Within a hybrid's calculation of manganese's light (HSE06 ΔSCF on r²SCAN+U's structure, scaled to measurement), olivine magnesium orthogermanate is found to have a luminescence energy of divalent manganese of 1.917 eV.

Within a hybrid's calculation of manganese's light (HSE06 ΔSCF on r²SCAN+U's structure, scaled to measurement), leiteite zinc metaarsenite is found to have a luminescence energy of divalent manganese of 2.151 eV.

Within a hybrid's calculation of manganese's light (HSE06 ΔSCF on r²SCAN+U's structure, scaled to measurement), MgCdSeS [P3m1] is found to have a luminescence energy of divalent manganese of 2.233 eV.

Sr$_{3}$AlO$_{4}$F [#140] was studied in a hybrid's calculation of manganese's light (HSE06 ΔSCF on r²SCAN+U's structure, scaled to measurement), where its luminescence energy of divalent manganese equals 1.83 eV.

MgInO(BO$_{3}$) warwickite was studied in a hybrid's calculation of manganese's light (HSE06 ΔSCF on r²SCAN+U's structure, scaled to measurement), where its luminescence energy of divalent manganese equals 1.89 eV.